Computed values

compound	symmetry	case	experimental value	functional	remark	result
C4H4N2O3	P-1	-	volume = 9.08 Å³/atom (150 K, diffraction)	HSE06+D3	-	average volume per atom 9 Å³ per atom
SiSe2	P2_1/c	T = 300 K	-	r2SCAN+rVV10	-	phonon thermal conductivity along the a axis 0.95 W/m-K; LTC along the b-axis 2.5 W/m-K; lattice thermal conductivity along [001] 4.0 W/m-K
NiCoRu4Ta2	P4/mmm	under uniaxial strain of -2% in the [001] direction	-	CHGNet 0.3.0 (machine-learned potential)	doubtful: it relaxed to a cell whose proportions differ from the given one's by over 8%	elastic strain energy 0.656 meV/atom; stress along the uniaxial loading direction (positive for tension) -0.784 GPa
a-Sb18Te48.4Se33.6	-	-	-	r2SCAN+D3	a learned potential made the glass	formation energy E_f -0.006 eV per atom